First-principles data

The (001) surface of orthorhombic SeO2 (selenium dioxide) (P212121) (O termination above Se, from the bulk band edges) was studied in r2SCAN+rVV10, where its surface EA equals 4.80 eV. Within r2SCAN meta-GGA, orthorhombic Ag5Ba2Pd5 (Pmmm) is found to have an imaginary part of the interband dielectric function at 0.5 eV of 9.0, an imaginary part of the interband dielectric function at 0.75 eV of 14, an imaginary part of the interband dielectric function at 1 eV of 14, an imaginary part of the interband dielectric function at 1.25 eV of 17, an imaginary part of the interband dielectric function at 1.5 eV of 22 and an imaginary part of the interband dielectric function at 2 eV of 22. Within MACE-MPA-0+D3(BJ) (machine-learned potential), YLuH2ClI3 (P3m1) (1 + 1 superlattice) is found to have an enthalpy of formation of -1.63 eV atom⁻¹. HgZn2SSe2 (P1) was studied in Stillinger-Weber (force field), where its compression modulus equals 69 GPa. K3LiCd2F9 (P-3m1) was studied in r2SCAN meta-GGA, where its Cd-4d N(EF) per eV per Cd atom equals 0.29 and its F-2p N(EF) per eV per F atom equals 0.23. tetragonal CuGa2LaMg (I-4m2) was studied in r2SCAN meta-GGA, where its Vzz(La) equals 9.18 ×10²¹ V/m², its asymmetry parameter of the electric field gradient at La equals 0.00, its modulus of the lanthanum nuclear quadrupole coupling e²Qq/h equals 45.7 MHz, its frequency of the uppermost La NQR line equals 9.80 MHz, its Vzz(Mg) equals -0.67 ×10²¹ V/m² and its asymmetry parameter of the electric field gradient at Mg equals 0.00. Within r2SCAN+U, monoclinic Cs3O6PuTl2 (C2/m) is found to have a mean Bader basin volume V_Bader of Cs of 33.3 Å^3, a mean Bader basin volume V_Bader of Tl of 30.1 Å^3, a mean Bader basin volume V_Bader of Pu of 13.3 Å^3 and a mean Bader basin volume V_Bader of O of 15.5 Å^3. HfTiSnO6 (P42nm) (at 600 K) was studied in r2SCAN meta-GGA, where its wavenumber below which modes carry 50% of the heat in a polycrystal with 100 nm grains equals 87 cm-1 and its wavenumber below which modes carry 90% of the heat in a polycrystal with 100 nm grains equals 264 cm-1. Within r2SCAN meta-GGA, tetragonal CuSi3Sr (I4mm) is found to have a reflectance at 450 nm of 57 %, a reflectance at 550 nm of 57 %, a reflectance at 633 nm of 53 % and a reflectance at 650 nm of 54 %. Within r2SCAN meta-GGA, monoclinic Li2S3Sn (C2/c) is found to have a second-order elastic constant C11 of 105 GPa, a second-order elastic constant C12 of 27.6 GPa, a second-order elastic constant C13 of 16.1 GPa, a second-order elastic constant C22 of 105 GPa, a second-order elastic constant C23 of 16.7 GPa and a second-order elastic constant C33 of 85.4 GPa. Within B3LYP, hexagonal perovskite Ba5O15Ta4 is found to have a lattice parameter a of 5.853 Å and a c of 12.004 Å. When it is measured, a = 5.789, c = 11.82 Å (298 K, powder X-ray diffraction). rhombohedral CsI6PuTl2 (R3) was studied in r2SCAN+U, where its magnetic moment equals 0.50 Bohr magnetons per atom. Within r2SCAN meta-GGA, triclinic F8Hg2Rb (P-1) is found to have an enthalpy of formation of -1.54 eV atom⁻¹. Within r2SCAN+rVV10, the ZrC (001)–Li (110) interface is found to have a separation work of 1.60 J/m^2, a min(W_sep, 2γ_metal) of 1.10 J/m^2, an angle of contact of 0 deg and an equilibrium interfacial distance d0 of 1.94 Å. PbDyCuSe3 (Pnma) was studied in r2SCAN meta-GGA, where its splitting of the top two valence bands equals 0.00 eV. Within r2SCAN+rVV10 shifted to the HSE06 gap, C8H8N2O4S2 (P-1) is found to have an absorption threshold for vertical transitions at α = 1 μm⁻¹ of 5.25 eV, a calculated absorption onset energy minus bandgap of 0.06 eV, an absorption threshold for vertical transitions at α = 10 μm⁻¹ of 5.32 eV, a direct-transition absorption coefficient α(589 nm) of 0.00 per μm and an ideal solar cell efficiency for a 0.5 μm thick absorber with direct absorption only of 0.0 %. Within r2SCAN meta-GGA, orthorhombic Hg2Pb3Se2Te3 (Immm) is found to have a mean density of states in a window of roughly ±0.2 eV centred on EF of 0.136 states/eV per atom. Within r2SCAN+U+rVV10, CdIn2CrCl6 (I4/m) is found to have an effective DOS Nv (T = 300 K) of 2.6e+19 cm^-3, a separation of the two highest valence bands in the VBM spin channel of 1.01 eV and a magnitude of the VBM offset between spin channels of 1.06 eV. Within HSE06 hybrid DFT, trigonal CuSSbTe (P3m1) is found to have an enthalpy of formation of -0.17 eV atom⁻¹. ScMnCoB2 (I-4m2) was studied in r2SCAN meta-GGA, where its imaginary part of the interband dielectric function at 0.5 eV equals 69, its imaginary part of the interband dielectric function at 0.75 eV equals 45, its imaginary part of the interband dielectric function at 1 eV equals 30, its imaginary part of the interband dielectric function at 1.25 eV equals 28, its imaginary part of the interband dielectric function at 1.5 eV equals 26 and its imaginary part of the interband dielectric function at 2 eV equals 23. Within r2SCAN meta-GGA, a-MoCuAl (atomic ratio Mo:Cu:Al = 61:23:16) (remark: a learned potential made the glass; some cells are partly ordered) is found to have a Kubo–Greenwood ρdc at 300 K of 145 micro-ohm cm. Within r2SCAN+rVV10, fluorite-type PtIn2 (110)/trigonal Rb2PtC2 (11-20) (remark: this method failed a lab check: work of separation) is found to have an ideal work of separation (W_sep) of 0.83 J/m^2. Cmcm CaAg(111) on F-43m InAs(110) was studied in r2SCAN+rVV10, where its shortest interatomic distance across the interface equals 2.71 Å and its dipole-induced potential shift at the interface equals -1.18 eV. Within DD-r2SCANH, rhombohedral LuNaPo2 (R-3m) is found to have a calculated band gap of 2.02 eV. monoclinic CrF6Li2Tl (C2/c) was studied in r2SCAN+U, where its me* (10° from [101]) equals 1.9 m0, its me* (8° from [10−1]) equals 5.9 m0 and its me* along b equals 7.0 m0. rhombohedral AtPb2Sb (R-3m) was studied in r2SCAN+rVV10, where its average Pb Bader charge equals 0.60 e, its average Sb Bader charge equals -0.72 e and its average At Bader charge equals -0.48 e. Within r2SCAN meta-GGA, orthorhombic Pt6ScZn5 (Cmmm) is found to have an average Sc Bader charge of 1.69 e, an average Pt Bader charge of -0.79 e and an average Zn Bader charge of 0.62 e. rhombohedral AlS3Si (R-3) was studied in r2SCAN+rVV10, where its crystal density equals 2.60 g cm⁻³, its energy relative to competing phases equals 40 meV/atom and its cohesive energy equals 4.49 eV atom⁻¹. tetragonal F4INO (I4cm) (at a pressure of 3 GPa) was studied in HSE06+D3 (remark: doubtful: two programs disagree under rVV10), where its c equals 10.66 Å. Within r2SCAN+rVV10, triclinic C12H10BiBr3N2 (P-1) is found to have an electron DOS mass mde of 4.9 m0, an effective density of states for electrons at T = 300 K of 2.7e+20 cm^-3, a splitting between the lowest and second-lowest conduction bands of 0.10 eV, an effective hole mass of 3.9 m0, a mdh* of 3.8 m0 and an effective DOS Nv (T = 300 K) of 1.9e+20 cm^-3. Within r2SCAN meta-GGA, monoclinic Mg2Pt2Zn3 (C2/m) is found to have an unscreened Drude plasma energy of 5.76 eV, an unscreened plasma energy (minimum over polarisation directions) of 4.56 eV, a lowest plasmon energy ħω_pl of 15.06 eV, a −Re(ε)/Im(ε) at a wavelength of 633 nm of 0.12, a solar absorptance at zero transmittance of 35 % and a luminous transmittance of a 10 nm thick film of 25 %. rhombohedral TiS2 (titanium disulfide) (R-3m) was studied in r2SCAN with spin–orbit coupling (remark: The undoped crystal's own electrons and holes change the coefficient by 10 μV/K or more up to 10¹⁹ per cm³ at 300 K, up to 10²⁰ at 600 K and up to 10²⁰ at 900 K, and the second set's often at heavier doping and lower temperature too. Those values hang on the gap, and on giving electrons and holes the same relaxation time. r2SCAN usually makes a gap too narrow. HSE06 gives these bands a gap of 0.61 eV), where its 300 K intrinsic carrier concentration equals 1.8e+18 cm^-3, its 600 K intrinsic carrier concentration equals 2.3e+19 cm^-3 and its 900 K intrinsic carrier concentration equals 7.5e+19 cm^-3.